monoclinic ordered CuInSe0.5S1.5 [C2, monoclinic] was studied in PBE0-1/3, where its calculated electronic band gap equals 2.56 eV. Experiment gives CuInSe0.5S1.5 (alloy, I-42d) a band gap of 1.33 eV (film, 295 K, optical transmission).